First-principles data

Gd2S3 (Pnma, orthorhombic) by DFT-r2SCAN -> antiferromagnetic ordering temperature 11 K, magnetic transition temperature from mean-field theory (MFT) 16 K, Curie-Weiss temperature θCW -17 K, magnon bandwidth 1.5 meV, speed of the fastest magnons 0.43 km s⁻¹, magnon velocity (minimum) 0.30 km s⁻¹ [observed: Néel temperature 9.9 K, Curie-Weiss temperature -8 K]